First-principles data

formula & space group & system & theory & remark & result & lab value \\
\hline
CoCuIn$_{4}$Sc$_{2}$ & No. 38 & - & r²SCAN & - & ρλ product along the least favorable axis 33.9 ×10⁻¹⁶ Ω m² & - \\
CaGeO$_{12}$S$_{3}$ & No. 161 & - & r²SCAN & - & ⟨q$_{Bader}$⟩(Ca) 1.72 e; ⟨q$_{Bader}$⟩(Ge) 2.67 e; ⟨q$_{Bader}$⟩(S) 4.11 e; ⟨q$_{Bader}$⟩(O) -1.39 e & - \\
La2Ge3Si & Fmmm & - & r²SCAN & - & ρλ product along the least favorable axis 29.8 ×10⁻¹⁶ Ω m² & - \\
AlFr$_{2}$O$_{12}$Te$_{3}$ & No. 166 & - & r²SCAN & - & DOS at E$_{F}$ with SOC 0.31 per eV per atom & - \\
Cu$_{4}$RhTi & No. 216 & - & WC & - & volume per atom 12.4 Å3/atom & - \\
Ca$_{3}$CuIrO$_{6}$ & No. 15 & temperature: 300 K & r²SCAN & - & lattice thermal conductivity κ$_{L}$ of an individual 100 nm crystallite along the a axis 2.9 W/m-K; phonon thermal conductivity in the b direction inside one 100 nm grain 1.7 W/m-K; c-axis lattice thermal conductivity of a single 100 nm grain 3.0 W/m-K & - \\
AgBr$_{5}$CaTl$_{2}$ & No. 36 & - & r2SCAN+SOC & - & energy separation of the spin-split valence bands 10 meV; spin-splitting parameter α of the valence band 0.13 eV Å; conduction-band spin splitting 30 meV & - \\
LiYZnP2 & P3m1 & - & r2SCAN+SOC & - & valence-band split-off energy 0.066 eV; energy separation of the spin-split valence bands 0.00 meV; conduction-band spin splitting 0.00 meV; spin-splitting coefficient α$_{CB}$ 0.07 eV Å & - \\
CsK$_{2}$NbO$_{4}$ & No. 82 & - & PBEsol & - & lowest q = 0 optical phonon frequency ν$_{opt}$ (minus sign if imaginary) 56.53 1/cm; ⟨ε$_{∞}$⟩ 2.725; static refractive index n(0) averaged over directions 1.651; extraordinary minus ordinary refractive index 0.038 & - \\
magnesium orthosilicate & No. 164 & - & r²SCAN & - & number of 3p electrons per silicon atom in filled states 0.9; normalized first moment of the occupied Si 3p projected density of states about the VBM -3.91 eV; number of 2p electrons per oxygen atom in filled states 5.3; normalized first moment of the occupied O 2p projected density of states about the VBM -2.27 eV & - \\
B19 IrW & - & - & HSE06 & - & lowest q = 0 optical phonon frequency ν$_{opt}$ (minus sign if imaginary) 74.85 1/cm & - \\
AcK$_{3}$Pr$_{2}$S$_{6}$ & No. 12 & - & r2SCAN+rVV10 & 4f levels left out & E$_{hull}$ 4 meV per atom; theoretical density 3.93 g cm⁻³; spin-orbit-corrected formation energy per atom -2.142 eV atom⁻¹ & - \\
Cu2In2Te3S & C2 & at 300 K & r2SCAN+rVV10 & - & frequency at which the normalised accumulated lattice thermal conductivity for 100 nm crystallites reaches 50% 41 1/cm; frequency at which the normalised accumulated lattice thermal conductivity for 100 nm crystallites reaches 90% 81 1/cm & - \\
Mn2CoPt & Cmmm & on the lattice of Mn2CoNi & LDA & - & DOS within ~0.2 eV of E$_{F}$ 1.278 states/eV per atom; ⟨v$_{F}$⟩ 3.477 10⁵ m/s & - \\
CuMoPt$_{6}$ & No. 123 & - & r²SCAN & - & imaginary part of the dielectric constant due to interband transitions at 0.5 eV 59; imaginary part of the dielectric constant due to interband transitions at 0.75 eV 80; imaginary part of the dielectric constant due to interband transitions at 1 eV 84; imaginary part of the dielectric constant due to interband transitions at 1.25 eV 65; imaginary part of the dielectric constant due to interband transitions at 1.5 eV 59; imaginary part of the dielectric constant due to interband transitions at 2 eV 50 & - \\
TiAl(101) on Pb-ended PbTiO3(100) (tetragonal perovskite structure) & - & - & r2SCAN+rVV10 & this method failed its lab check & interfacial cleavage energy 1.04 J/m^2; work of adhesion (limited to the metal's work of cohesion) 1.04 J/m^2; Young–Dupré contact angle 119 ° & - \\
Co$_{4}$Si$_{2}$Zr & No. 136 & - & r²SCAN & - & modulus of the cobalt nuclear quadrupole coupling e²Qq/h 14.6 MHz; max. NQR freq. (Co) 2.81 MHz; electric field gradient V$_{zz}$ at Si -1.08 ×10²¹ V/m²; (V$_{xx}$ − V$_{yy}$)/V$_{zz}$ at the Si site 0.08 & - \\
Al$_{2}$As$_{3}$B$_{4}$PSb$_{2}$ & No. 8 & +1.5% [010] uniaxial strain & HSE06 & - & cell parameter a 19.28 Å; b-axis lattice constant 3.723 Å; unit cell dimension c 6.331 Å; theoretical density 4.608 g cm⁻³; average nearest-neighbor distance 2.170 Å; min. Sb–1NN distance 2.246 Å & - \\
Ba$_{2}$Na$_{3}$NpS$_{6}$ & No. 12 & - & r2SCAN+rVV10 & - & electron effective mass along b 3.5 mₑ; electron mass parallel to the a-axis 5.5 mₑ & - \\
CaCe$_{3}$K$_{4}$S$_{8}$ & No. 166 & - & r2SCAN+rVV10 & - & g(E$_{F}$) 0.88 per eV per atom & - \\
CrMnRuSn & No. 216 & - & r²SCAN & - & number of 3d electrons per chromium atom in filled states 5.1; Cr 3d-band center vs. E$_{F}$ (occupied states) -2.39 eV; number of 3d electrons per manganese atom in filled states 5.5; Mn 3d-band center vs. E$_{F}$ (occupied states) -2.96 eV; number of 4d electrons per ruthenium atom in filled states 7.6; Ru 4d-band center vs. E$_{F}$ (occupied states) -2.32 eV & - \\
Dy2Sn2O7 & Fd-3m & - & r²SCAN & 4f levels left out & E$_{hull}$ 0.0 meV per atom; theoretical density 8.00 g cm⁻³; spin-orbit-corrected formation energy per atom -2.858 eV atom⁻¹ & formation enthalpy = -3072 kJ/mol (drop solution calorimetry with the oxides' enthalpies) \\
KP$_{3}$ & No. 140 & - & PBEsol & doubtful & ⟨ε$_{∞}$⟩ 6.799; static refractive index n(0) averaged over directions 2.608 & - \\
SrIrGa3 & Cmcm & (110) surface & the study of adsorption in HSE06+D4 (starting from r2SCAN's structures) & - & H adsorption energy (HSE06+D4) -0.42 eV; S adsorption energy (HSE06+D4) -1.93 eV; ΔE_H* − ΔE_S* at the HSE06-D4 level 1.51 eV & - \\
Co$_{2}$GeNi & No. 139 & - & r²SCAN & - & imaginary part of the dielectric constant due to interband transitions at 3 eV 13; imaginary part of the dielectric constant due to interband transitions at 5 eV 7.5 & - \\
NiAs-type magnesium telluride & - & - & r2SCAN and r2SCAN+rVV10 & - & wavenumber of the highest-lying longitudinal polar phonon 269 1/cm & MgTe (phase not stated): zone-centre LO phonon = 292 cm⁻¹ (300 K, Raman spectroscopy) \\
ordered Sr$_{0.25}$Ca$_{0.75}$Te & No. 65 & - & r2SCAN+rVV10 & - & number of 5s electrons per tellurium atom in filled states 1.8; normalized first moment of the occupied Te 5s projected density of states about the VBM -10.00 eV; number of 5p electrons per tellurium atom in filled states 5.4; normalized first moment of the occupied Te 5p projected density of states about the VBM -1.57 eV & - \\
InPt$_{2}$Y & No. 194 & - & PBEsol+SOC & - & TCR at room temperature 0.35 % per K; ρ(77 K) 5.3 micro-ohm cm; 8 nm wire resistivity at room temperature along the best of three axes 38 micro-ohm cm; current-weighted average electron MFP ⟨ℓ⟩ at room temperature 6.3 nm; τ$_{Drude}$ (300 K) 9.7 fs; electronic thermal conductivity κ$_{e}$ at room temperature estimated using the Wiedemann-Franz law 28 W/m-K & - \\
Br$_{2}$Cl$_{2}$K$_{2}$Mg & No. 139 & - & r²SCAN & - & directionally averaged hole effective mass (harmonic mean) 1.811 mₑ & - \\
CaInLiN$_{2}$ & No. 14 & - & r²SCAN & - & shortest Li–N distance 2.04 Å; shortest In–N distance 2.15 Å; shortest Ca–N distance 2.43 Å & - \\
melt-quenched amorphous La$_{0.72}$Hf$_{0.23}$Zr$_{0.05}$O$_{1.13}$N$_{0.34}$ & - & - & r2SCAN+rVV10 & a learned potential made the glass & density (d) 6.776 g cm⁻³; Young's modulus (Y) 79.7 GPa; avg. CN of cations 5.94; average nearest-neighbor bond length 2.380 Å; formation energy relative to the pure elements -3.16 eV atom⁻¹ & - \\
single-layer ZrSe$_{2}$/Ca$_{2}$N & - & - & r2SCAN+rVV10 & - & unrelaxed W$_{sep}$ 1.94 J/m^2; vertical distance between the monolayer and the surface 2.48 Å; contact work function 3.58 eV; ΔE$_{vac}$ on adding the sheet 1.36 eV & - \\